Computed values

With r2SCAN+rVV10, we obtain for Rb3Ca2USe6 (space group C2/m) a volume of 30.8 Å³/atom. Calculations on rhombohedral Co11Mn4Ge5 (space group R-3m) with r²SCAN yield a volume of 11.5 Å³/atom. With HSE06+D3, we obtain for trigonal Sn25Sb2S51 (space group P3) a volume of 21.9 Å³/atom. With HSE, we obtain for Cd3BiClI2 (space group Pm) a volume of 40.7 Å³/atom. Calculations on PbTaSe2 (space group P-6m2) with PBE+D3 yield a volume of 23.8 Å³/atom. Measurements on PbTaSe2 (P-6m2) find a volume of 23.96 Å³/atom (diffraction). Calculations on CoGe (space group Pnma) with HSE yield a volume of 12.6 Å³/atom. Calculations on orthorhombic Ta2NaKO6 (space group Amm2) (at 10 GPa) with PET-OMat-S (machine-learned potential) yield a volume of 12.2 Å³/atom. With r2SCAN+D3(BJ), we obtain for rhombohedral Be4Cd2S5Se (space group R3m) a volume of 17.9 Å³/atom.